MgLa7 [Fm-3m], neutral Mg vacancy, 32-atom cell
functional: HSE06
density of states within about 0.4 eV of the Fermi energy: 1.110 states/eV per atom

SSeTa [P3m1, #156]
functional: r²SCAN+rVV10
width of the hyperbolic region: 0.12 eV
mean imaginary part of the interband dielectric function from 800 to 2500 nm: 11

GeTe (11-20) (R3m) on top of ZrSe2 (0001) (P-3m1)
functional: r²SCAN+rVV10 with HSE06 band edges
conduction band step from ZrSe2 to GeTe: 0.45 eV

GePt5Zn2 [Pbam, #55]
functional: r²SCAN
bare plasma frequency ωpl: 3.11 eV
root-mean-square Fermi velocity: 5.98 ×10⁵ m/s
interconnect figure of merit ρλ: 31.7 ×10⁻¹⁶ Ω m²
minimum plasma energy ħω_p: 2.70 eV
ħω_p (max): 3.69 eV
ρ0λ along the best axis: 24.2 ×10⁻¹⁶ Ω m²

RuS2 [Pnnm, #58]
functional: PET-OMAD-S+D3(BJ) (machine-learned potential)
mean atomic volume: 14.6 Å3/atom
measured: RuS2 (Pa-3): volume = 14.72 Å³/atom (diffraction)

monoclinic wolframite-type CuWO4 [P2/c]
functional: r²SCAN
ratio of bulk modulus to shear modulus: 2.44
longitudinal acoustic velocity: 5.32 km s⁻¹
transverse sound velocity: 2.74 km s⁻¹
Debye-averaged speed of sound: 3.07 km s⁻¹
TD: 413 K
minimum phonon thermal conductivity: 1.2 W/(m·K)

AmSe3Tl3 [P21/m, #11]
functional: r²SCAN+rVV10
net spin moment: 0.86 μ_B/atom

SrIn2Se4 [Fddd], Sr vacancy, site 8b at 0.12 0.12 0.62, in the growth that favours it most
functional: r²SCAN+rVV10 with HSE06 band edges
formation energy (charge +2, Fermi level at VBM): 0.81 eV
formation energy (charge +1, Fermi level at VBM): 2.25 eV
formation energy (charge 0, Fermi level at VBM): 2.01 eV
formation energy (charge -1, Fermi level at VBM): 2.87 eV
formation energy (charge -2, Fermi level at VBM): 3.73 eV

Ca2ScTaO6 [Fm-3m]
functional: PBEsol
orientationally averaged electronic relative permittivity εr,∞: 4.792
long-wavelength refractive index n∞ averaged over polarisation directions: 2.189
signed birefringence (nε − nω): 0.000

C8H6ClNO3 [P43, #78]
functional: r²SCAN+rVV10
distance to the convex hull: 373 meV per atom
cohesive energy Ec: 4.99 eV atom⁻¹
density: 1.63 g/cm3

LaOBr/SnS heterobilayer
functional: HSE06 with r²SCAN's spin-orbit shift
computed band gap Eg of SnS: 2.13 eV
computed band gap Eg of LaOBr: 5.54 eV

Ag3In3Mg [R-3, #148]
functional: r²SCAN
mean atomic volume: 22.2 Å3/atom

MgN6Zr5 [C2/m, #12]
functional: r²SCAN
ΔEf: -1.84 eV atom⁻¹

As4Ga7Sb3 [R3m, #160]
functional: GAM
mean atomic volume: 27.7 Å3/atom

BaO8Te3 [C2/c, #15], holes
functional: r²SCAN with spin–orbit coupling
Seebeck coefficient (1e+18 cm⁻³ doping, 900 K): 787 uV/K
Seebeck coefficient (1e+19 cm⁻³ doping, 900 K): 588 uV/K
Seebeck coefficient (1e+20 cm⁻³ doping, 900 K): 390 uV/K
Seebeck coefficient (1e+21 cm⁻³ doping, 900 K): 194 uV/K

Br4CeCl2Rb2 [C2/m, #12]
functional: r²SCAN with spin–orbit coupling
spin splitting of the valence band: 0.00 meV
valence-band linear Rashba/Dresselhaus spin-splitting coefficient: 0.00 eV Å
energy separation of the spin-split conduction bands: 0.00 meV
conduction-band spin-splitting coefficient α: 0.00 eV Å